Experimental results

Measurements on Na2TeO4 (P21/c, 56 atoms per cell, diffraction) yield a unit cell volume of 739 Å³.